Calculated properties

At the r2SCAN+rVV10 level, Cs2U2PuTe6 (cesium uranium plutonium telluride) [#12] shows a spin splitting between the valence band edges of 0.97 eV and an opposite-spin conduction band edge above the CBM of 1.22 eV.

At the r2SCAN meta-GGA level, Mg3CdO4 (magnesium cadmium oxide) [#65] shows a mean Mg on-site force constant of 151 N/m, a mean Cd on-site force constant of 205 N/m and a mean O on-site force constant of 166 N/m.

According to HISS, HfTa2Mo3C6 (hafnium tantalum molybdenum carbide) [#123] has a computed electronic band gap of 0.00 eV.

According to HSEsol, BaFeF4 (barium iron fluoride) [#36] has a computed smallest direct gap of 3.80 eV, a crystal density of 5.02 g/cc and a ΔE vs. competing phases of -3 meV/atom. In experiments on it, the density is 4.74 g/cm³.

At the r2SCAN meta-GGA level, BaIr2BP [#107] shows an electronic DOS at the Fermi energy of 0.23 per eV per atom.

At the r2SCAN meta-GGA level, RbAl(SO4)2 [#164] shows a crystal density of 2.93 g/cc.

At the r2SCAN meta-GGA level, Mg2PdGa3 [P63/mmc] shows an unsigned quadrupole coupling constant (QCC) of Pd of 35.6 MHz, a highest ν_NQR(Pd) of 10.7 MHz, an electric field gradient V_zz at Ga of -3.71 ×10²¹ V/m², an electric field gradient asymmetry η at the gallium nucleus of 0.37, an unsigned quadrupole coupling constant (QCC) of Ga of 15.3 MHz and a highest ν_NQR(Ga) of 7.84 MHz.

According to BLYP, CdNb2O6 (cadmium niobium oxide) [#12] ((001) plane strained biaxially by -2.4%) has a computed minimum direct band gap of 3.468 eV.

According to r2SCAN+rVV10, FeTa2Te6 (iron tantalum telluride) [#12] has a maximum magnetic moment on an individual atom of 2.08 μB, a magnetisation μ_0M of 0.00 T, a magnitude of the spin polarisation of the Fermi-level density of states of 0.00 % and an energy change from FM to the most stable non-FM ordering of -14.3 meV per magnetic atom.

At the r2SCAN meta-GGA level, TaNb6Mo3 [P21/m] shows an average Bader charge of Ta of -0.10 e, an average Bader charge of Nb of 0.33 e and an average Bader charge of Mo of -0.62 e.

According to rev-vdW-DF2, Pd3As2S6 [#146] has a computed electronic band gap of 0.96 eV.

At the HSE06 hybrid DFT level, BaZrN2 (barium zirconium nitride) [#129] shows a computed electronic band gap of 2.10 eV. Experiment gives it a band gap of 1.97 eV (polycrystal, optical absorption edge).

At the HSE06 hybrid DFT level, Y-site Si complexed with Y-site Si in cubic Y2O3 [#206] (remark: the host may rearrange around Si_Y–Si_Y(0); the host may rearrange around Si_Y–Si_Y(-2)) shows a (0/2−) CTL above the VBM of 4.86 eV and a (0/2−) CTL below the CBM of 0.80 eV.

At the r2SCAN+rVV10 with HSE06 band edges level, Nb(110) on YF3(001) shows an n-type barrier height of 3.34 eV.

According to r2SCAN meta-GGA, BaAu2Ge (barium gold germanide) [#119] has an electronic DOS at the Fermi energy of 0.35 per eV per atom.

According to r2SCAN meta-GGA, Hf2Ni2Ir4B [I4/mmm] has an absorptive part of the interband relative permittivity at 0.5 eV of 35, an absorptive part of the interband relative permittivity at 0.75 eV of 34, an absorptive part of the interband relative permittivity at 1 eV of 29, an absorptive part of the interband relative permittivity at 1.25 eV of 22, an absorptive part of the interband relative permittivity at 1.5 eV of 20 and an absorptive part of the interband relative permittivity at 2 eV of 28.

At the rev-vdW-DF2 level, Ge3S4Se2 [#12] shows a lowest zone-centre optic mode frequency (negative when imaginary) of 57.85 1/cm.

At the DSH level, CdBrI [#186] (pressurized to 4 GPa) shows a computed minimum direct band gap of 3.671 eV.

At the HSE06 hybrid DFT level, MnInGaF6 (manganese indium gallium fluoride) [#149] shows a maximum absolute site-projected moment within Mn spheres of 4.29 μB.

According to r2SCAN meta-GGA, the Ti-V-Ga compound Ti3V3Ga2 [#155] has an average Bader volume of Ti of 12.1 Å3, an average Bader volume of V of 14.7 Å3 and an average Bader volume of Ga of 20.4 Å3.

According to r2SCAN with HSE06 band edges, Cs-site Sr in Cs3IO5 [#63] (on the 8e position, fractional coordinates 0.27, 0, 0) has a ZPL (h⁺ capture at q = 0) of 2.78 eV.

According to r2SCAN meta-GGA, Na3WO4F [Pnma] has an average electron effective mass of 0.64 m0.

According to r2SCAN+rVV10, a F-43m SiC(110)/Fddd InOF(101) stack has a work of separation (WoS) of 2.81 J m-2, a minimum interfacial distance of 1.66 Å and an interfacial dipole of -0.43 eV.

At the r2SCAN meta-GGA level, double perovskite Ba2ErRuO6 shows a Ba 5p orbital occupancy per atom of 5.9, a band center ε_5p − E_VBM of occupied Ba states of -11.30 eV, an Er 5d orbital occupancy per atom of 1.4, a band center ε_5d − E_VBM of occupied Er states of -3.27 eV, a Ru 4d orbital occupancy per atom of 5.5 and a band center ε_4d − E_VBM of occupied Ru states of -4.21 eV.